Simulation summary

* Cr2N (space group P-31m): r²SCAN+D4 m_spin(Cr) 1.95 μ_B
* CdCr2S4 thiospinel: r²SCAN0 m_spin(Cr) 2.90 μ_B [lab value: ordered moment 3 μB (normal cubic spinel, single crystal, for Cr, 2 K, SQUID magnetometry)]
* Cr23C6 (space group Fm-3m): revPBE m_spin(Cr) 0.00 μ_B